Calculated properties

In experiments on LuVO4 (I41/amd), the volume is 12.80 Å³/atom (298 K, diffraction), the density is 6.266 g/cm³ (zircon-type, single crystal, 296 K, X-ray density, single-crystal X-ray diffraction) and the bulk modulus is 147 GPa (powder, high-pressure X-ray diffraction in methanol-ethanol). We ran DFT (r2SCAN) on zircon-type LuVO₄ (I4₁/amd, tetragonal) and found that its equilibrium volume at 300 K is 12.83 Å³/atom, its ρ(300 K) is 6.25 g cm⁻³, its static bulk modulus is 150 GPa, its bulk modulus B at 0 K is 147 GPa, its bulk modulus B at 300 K is 146 GPa and its heat capacity at constant pressure (T = 300 K) is 111.6 J/(mol K).
When SrGeO3 (Pm-3m) is measured, the bulk modulus is 194 GPa (powder X-ray diffraction in a diamond anvil cell). When SrGeO3 (C2/c) is measured, the volume is 15.91 Å³/atom (293 K, diffraction). When SrGeO3 (triclinic, P-1) is measured, the density is 4.47 g/cm³ (direct density measurement). When cubic SrGeO₃ is calculated with DFT (r2SCAN), the equilibrium volume at 300 K is 11.17 Å³/atom, the ρ(300 K) is 6.19 g cm⁻³, the static bulk modulus is 193 GPa, the bulk modulus B at 0 K is 185 GPa, the bulk modulus B at 300 K is 180 GPa and the heat capacity at constant pressure (T = 300 K) is 102.0 J/(mol K).
Measurements on Sr3MgGeN4 (Pnna) find a volume of 16.37 Å³/atom (diffraction). We ran DFT (r2SCAN) on Sr₃MgGeN₄ (Pnna, orthorhombic) and found that its equilibrium volume at 300 K is 16.60 Å³/atom, its ρ(300 K) is 4.62 g cm⁻³, its static bulk modulus is 79 GPa, its bulk modulus B at 0 K is 77 GPa, its bulk modulus B at 300 K is 75 GPa and its heat capacity at constant pressure (T = 300 K) is 185.4 J/(mol K).
When SnGe7Te8 (R3m) is calculated with r²SCAN+rVV10, the equilibrium volume at 300 K is 28.25 Å³/atom, the ρ(300 K) is 6.05 g cm⁻³, the static bulk modulus is 34 GPa, the bulk modulus B at 0 K is 34 GPa, the bulk modulus B at 300 K is 32 GPa and the heat capacity at constant pressure (T = 300 K) is 395 J/(mol K).